Q: What does PBE give for Ag5AsS4 (No. 36)?
A: The ρ is 5.56 g cm⁻³, the E_hull (compound itself excluded from the hull) is 17 meV atom⁻¹ and the atomization energy per atom is 2.87 eV per atom.

Task: estimate the r2SCAN+rVV10 result for rock-salt LaTe (Fm-3m).
Answer: magnetic moment 0.00 μ_B/atom

Task: estimate the r2SCAN+rVV10 result for Ti2In12N (No. 164).
Answer: ρ 7.39 g cm⁻³, atomization energy per atom 3.39 eV per atom and Fermi-level density of states 0.494 per eV per atom

Task: estimate the PBE result for YP (yttrium(III) phosphide) (No. 225).
Answer: volume 22.8 A^3/atom
In experiments on YP (Fm-3m), the volume is 22.57 Å³/atom (diffraction).

Q: What does r2SCAN give for Li2AgNbO4 (No. 31)?
A: The ρ is 4.51 g cm⁻³, the E_hull (compound itself excluded from the hull) is 63 meV atom⁻¹ and the atomization energy per atom is 5.13 eV per atom.

Q: What does r2SCAN+rVV10 give for Bi2Se3 (dibismuth triselenide) (No. 12) (remark: without LO-TO splitting)?
A: The top zone-centre optical mode is 191 cm^-1.
When Bi2Se3 (R-3m) is measured, the highest zone-centre phonon is 178 cm⁻¹ (at 4 K, by Raman scattering, on a single crystal).

Task: estimate the r2SCAN+U result for CrGeO4 (I41md).
Answer: ρ 5.56 g cm⁻³, E_hull (compound itself excluded from the hull) 22 meV atom⁻¹ and Fermi-level density of states 0.04 per eV per atom

Task: estimate the r2SCAN+U result for Fe2O3 (Pnma).
Answer: calculated Eg 2.25 eV
As measured, Fe2O3 (hematite, R-3c) has a band gap of 2.2 eV.

Q: What does SCAN give for T2-MgAl2C2 (No. 164) (+1.6% (11-20) biaxial strain)?
A: The effective mass of electrons is 0.36 mₑ.

Task: estimate the PET-MAD-S 1.6 (machine-learned potential) result for HfTi2CN2 (P3m1).
Answer: G_Hill 167.6 GPa, VRH Young's modulus 409.7 GPa, elastic stiffness c11 464.2 GPa, elastic stiffness c12 137.2 GPa, elastic stiffness c13 146.2 GPa and elastic stiffness c33 423.1 GPa

Task: estimate the PBEsol result for MgRu2 (No. 227) (lattice fixed to that of MgCu2).
Answer: density of electronic states g(E) within roughly 0.2 eV on either side of the Fermi level 1.439 states/eV per atom, unscreened plasma energy averaged over polarisation directions 5.008 eV and product of resistivity and electron mean free path, averaged over directions 6.059 10⁻¹⁶ Ω m²

Task: estimate the PBEsol result for hcp elemental magnesium.
Answer: frequency of the lowest Γ-point optical mode (negative values denote imaginary frequencies) 128.2 cm^-1, phonon resistivity ρph perpendicular to c at room temperature 4.011 μΩ cm, phonon-limited resistivity along the c axis at room temperature 3.425 μΩ cm and electronic mean free path at room temperature 26.31 nm
In the lab, it shows a resistivity of 4.6 μΩ cm (single crystal, in the basal plane) and a resistivity of 3.78 μΩ cm (single crystal, along c, 293 K).

Q: What does PBE0 give for rocksalt burnt lime (No. 225) (pressurized to 10 GPa)?
A: The calculated Eg^dir is 6.842 eV.
Measurements on CaO (NaCl structure, Fm-3m) at ambient pressure find a smallest direct gap of 6.88 eV (2 K, at X).

Q: What does SevenNet-l3i5+D3(BJ) (machine-learned potential) give for a free-standing 2D crystal of Zn2PBr (No. 156) (layer number N = 1)?
A: The cleavage energy is 0.28 J m-2.

Q: What does r2SCAN give for Ti2NiZnC2 (No. 99)?
A: The formation enthalpy is -0.59 eV per atom.

Task: estimate the PBE result for Cs3SrCa2Bi3 (Cmme).
Answer: ρ 4.58 g cm⁻³, E_hull (compound itself excluded from the hull) 3 meV atom⁻¹ and atomization energy per atom 2.42 eV per atom